crystal  symmetry  functional  bulk modulus [GPa]  experimental value
orthorhombic SrCu2In5  Immm  r²SCAN  58  -
tetragonal HfRhCu2  I4/mmm  r²SCAN  180  -
NbO-type WN  -  r²SCAN  374  WN (P-6m2): bulk modulus = 383 GPa
orthorhombic Y2NiAuGa4  Amm2  r²SCAN  104  -
rhombohedral ordered HgSe0.75Te0.25  R3m  Stillinger-Weber (force field)  48  -
rhombohedral NaSmS2  R-3m  r²SCAN  47  -
tetragonal Cr2Pd9Sn  P4/mmm  r²SCAN  168  -
hexagonal ordered Nb2In0.5Ga0.5C  P-6m2  r²SCAN  178  -
monoclinic YAu2O4  C2/c  r²SCAN  159  -
hexagonal ordered GaTe0.5Se0.5  P-6m2  r2SCAN+rVV10  29  -
tetragonal LaPdAl3  I4mm  r²SCAN  90  -
tetragonal Pd5Au2In  I4/mmm  r²SCAN  166  -
tetragonal La2PdPtGa4Al8  I4/mmm  PET-OMat-S (machine-learned potential)  85  -
tetragonal Rb2SnI2Br4  I4/m  r2SCAN+rVV10  15  -
trigonal ordered MoGa0.75Al4.25  P321  r²SCAN  132  -
rhombohedral MgHf(BO3)2  R-3  r²SCAN  151  -
orthorhombic ordered Mg0.75Cd0.25O  Pmmm  PBEsol  155  -
CoNiGeSi3  R3m  HSE06  172  -
Ba3Au4Ge2  C2/m  r²SCAN  54  -
Pt6B  C2/c  r²SCAN  248  -
orthorhombic YOS  Cmce  r²SCAN  109  -
trigonal Li7Ti7Nb5O30  P3  r2SCAN+rVV10  123  -
trigonal K2Na4PI3  P-3m1  r²SCAN  14  -
cubic InCr2Se4  Fd-3m  r²SCAN  68  -
Sc2In3N5  Imm2  PBEsol  140  -
MgNb2O6  Pbcn  r²SCAN  150  -
triclinic MgAs4O8  P-1  MACE-MPA-0 (machine-learned potential)  33  -
orthorhombic Zr3Bi2Sn  Cmcm  PET-OMAD-S (machine-learned potential)  89  -
monoclinic BiIrF8  P2_1/m  r2SCAN+rVV10  35  -
LiHfRhGe  F-43m  PET-OMAD-S (machine-learned potential)  144  -
tetragonal RbCl2F  P4/mmm  BEEF-vdW  17  -
tetragonal Y5Cu3  P4/mmm  r²SCAN  59  -